| formula | space group | system | method | remark | result | measured |
|---|---|---|---|---|---|---|
| BaAu2SnSe3S | P1 | - | r²SCAN and r²SCAN+rVV10 | signs depend on the cell's orientation | r11 Pockels coefficient -5.55 pm/V; r13 Pockels coefficient -3.12 pm/V; r22 Pockels coefficient -2.91 pm/V; r43 Pockels coefficient 2.32 pm/V; r32 Pockels coefficient 1.97 pm/V; r31 Pockels coefficient 1.67 pm/V | - |
| Sn(NH3)2F4 | P2_1/c | - | r²SCAN+rVV10 | - | shear modulus of elasticity 12.1 GPa; Young's modulus 31.6 GPa; lateral contraction ratio ν 0.31; density 3.24 g/cm³; bulk modulus of elasticity 22.1 GPa; universal anisotropy 3.0 | - |
| KLuTe2 | P6_3/mmc | - | hybrid DFT (HSE06) | - | formation energy from the elements -1.55 eV per atom | - |
| bcc niobium | - | Zn substitutional, substitution level 1/32 | MACE-MPA-0 (machine-learned potential) | - | ΔE_sub 0.11 eV | - |
| CaLaY2Bi4 | P2/m | - | r²SCAN+rVV10 | - | resistivity × MFP, worst axis 43.6 ×10⁻¹⁶ Ω m² | - |
| YSc2Hf3N6 | C2/m | - | DFT (r2SCAN) | - | formation energy from the elements -2.05 eV per atom | - |
| Na2AuSb | Cmcm | - | r²SCAN + SOC | The undoped crystal's own electrons and holes change the coefficient by 10 μV/K or more up to 10¹⁹ per cm³ at 600 K and up to 10¹⁹ at 900 K, and the second set's often at heavier doping and lower temperature too. Those values, of which some even have their sign reversed, hang on the gap, and on giving electrons and holes the same relaxation time. r2SCAN usually makes a gap too narrow. HSE06 gives these bands a gap of 0.53 eV | intrinsic carrier conc. (T = 300 K) 8.2e+15 cm^-3; intrinsic carrier conc. (T = 600 K) 1.1e+18 cm^-3; intrinsic carrier conc. (T = 900 K) 8.1e+18 cm^-3 | - |
| R-3m PdCoO2(0001) on R-3 ScCl3(0001), fit 2 | - | - | r²SCAN+rVV10 | this method failed a lab check: work of separation | ideal work of separation 1.09 J/m2 | - |
| PtTe | R3m | no spin | DFT (r2SCAN) | - | V/N 22.9 Å3/atom | PtTe (P63/mmc): volume = 19.93 Å³/atom (diffraction) |
| Cs2Pd3US6 | Fmmm | - | r²SCAN+rVV10 | - | average QTAIM atomic volume of Cs 36.7 Å³; average QTAIM atomic volume of Pd 19.6 Å³; average QTAIM atomic volume of U 19.0 Å³; average QTAIM atomic volume of S 26.9 Å³ | - |
| K2NiF4-type calcium orthogermanate | - | N-on-O substitution, 4c (0, 0.5, 0) | r²SCAN with HSE06 band edges | further charges may be stable | luminescence band width at 300 K for capture of an electron by the defect with charge 0 0.72 eV | - |
| NaAlS2 | R-3m | on the lattice of AgAlS2 | B1WC | - | computed smallest direct gap 2.826 eV | - |
| VOF2 (vanadium oxydifluoride) | Cc | transition: Néel | HSE06 fit to orders, Monte Carlo | - | Néel temperature T_N from a fit to HSE06 energies of magnetic orderings 15 K | - |
| Cs2RbVOF5 | I4mm | - | r²SCAN+U | - | spin splitting between the valence band edges 2.44 eV; CBM offset between the two spin channels 0.77 eV | - |
| Zr4NiPt | I422 | - | DFT (r2SCAN) | - | V_zz(Zr) -8.06 ×10²¹ V/m²; (V_xx − V_yy)/V_zz at the Zr site 0.73; Zr quadrupolar coupling magnitude 34.3 MHz; max. NQR freq. (Zr) 9.48 MHz | - |
| Ca2Cu | C2/m | - | DFT (r2SCAN) | - | real part of the dielectric function at 633 nm -9.0; Im(ε) at 633 nm 5.7 | - |
| NaLiNpO4 | Imma | - | DFT (r2SCAN) | - | ΔE_hull 43 meV atom⁻¹; energy of cohesion 5.31 eV per atom; density 5.88 g/cm³; heat of formation with spin-orbit effects included -2.718 eV per atom | - |
| Na2CeNiO4 | P4122 | - | r²SCAN+U | the magnetic order is undecided | maximum magnetic moment on an individual atom 1.69 Bohr magnetons; μ_0M_s 0.24 T; energy advantage of parallel spin alignment over the best alternative arrangement 0.0 meV per magnetic atom | - |
| EuRu4Sb12 | Im-3 | - | PBE0 | - | cell length a 9.280 Å | a = 9.288 Å (single crystal, 296 K, single-crystal X-ray diffraction) |
| RbZnAs | P-6m2 | - | DFT-PBEsol | - | compression modulus 34 GPa | - |
| hexagonal palladium silicide | - | - | DFT (r2SCAN) | - | average DOS within approximately ±0.2 eV of the Fermi level 0.201 states/eV per atom | - |
| Ti4NiSi | P4/mcc | - | DFT (r2SCAN) | - | reflectance dip wavelength 510 nm; R at the reflectance dip 48 % | - |
| a-Si0.7Ba0.2La0.1O1.361N0.259 | - | - | r²SCAN+rVV10 | a learned potential made the glass | harmonic vibrational heat capacity per unit mass at 100 K 0.206 J/(g K); harmonic vibrational heat capacity per unit mass at 150 K 0.300 J/(g K); harmonic vibrational heat capacity per unit mass at 200 K 0.376 J/(g K); harmonic vibrational heat capacity per unit mass at 250 K 0.439 J/(g K); harmonic vibrational heat capacity per unit mass at 300 K 0.491 J/(g K); harmonic vibrational heat capacity per unit mass at 400 K 0.568 J/(g K) | - |
| Ce2Rh3Be | R-3m | - | DFT (r2SCAN) | - | V/N 16.9 Å3/atom | - |